crystal, symmetry, functional, volume [Å³/atom], experimental value
cubic ReO3, -, rev-vdW-DF2, 13.2, volume = 13.02 Å³/atom (diffraction)
Ag6ZrY, Pmm2, r2SCAN, 19.2, -
antifluorite K2O, Fm-3m, r2SCANh, 21.3, volume = 22.22 Å³/atom (diffraction)
C17H18Br2N2O, C2/c, r2SCAN+rVV10, 9.8, -